Experimental results

LuCu4Ag (F-43m, Z = 4, powder XRD) | measured | volume of the conventional unit cell 357 Å³, or 14.88 Å³ per atom
KTlCl4 (I41/a, 24 atoms per cell, diffraction) | measured | volume of the conventional unit cell 728 Å³, or 30.33 Å³ per atom
CaTa4O11 (P6322, 32 atoms per cell, diffraction) | measured | volume of the conventional unit cell 410.8 Å³, or 12.84 Å³ per atom
C8H4F4I2S (P-1, 38 atoms per cell, 293 K, diffraction) | measured | volume of the conventional unit cell 573 Å³, or 15.08 Å³ per atom
Ca2FeMoO6 (P21/c, Z = 2, diffraction) | measured | volume of the conventional unit cell 230.5 Å³, or 11.52 Å³ per atom
K3TbSi3H2O10 (Pnma, 76 atoms per cell, 180 K, diffraction) | measured | volume of the conventional unit cell 1057 Å³, or 13.91 Å³ per atom
MgAl2O4 (spinel, Fd-3m, Z = 8, single crystal, 293 K, single-crystal X-ray diffraction) | measured | volume of the conventional unit cell 527.6 Å³, or 9.42 Å³ per atom
CdSnAs2 (chalcopyrite, I-42d, 16 atoms per cell, x-ray diffraction) | measured | volume of the conventional unit cell 442.6 Å³, or 27.66 Å³ per atom
Tl9SmTe6 (I4/m, 32 atoms per cell, 295 K, powder X-ray diffraction) | measured | volume of the conventional unit cell 1027 Å³, or 32.08 Å³ per atom
Yb4Os7Ge6 (U4Re7Si6 type, Im-3m, 34 atoms per cell) | measured | volume of the conventional unit cell 569.3 Å³, or 16.74 Å³ per atom
MgRh (Pm-3m, 2 atoms per cell, X-ray powder diffraction) | measured | volume of the conventional unit cell 29.76 Å³, or 14.88 Å³ per atom
ThCu2 (P6/mmm, 3 atoms per cell, diffraction) | measured | volume of the conventional unit cell 57.87 Å³, or 19.29 Å³ per atom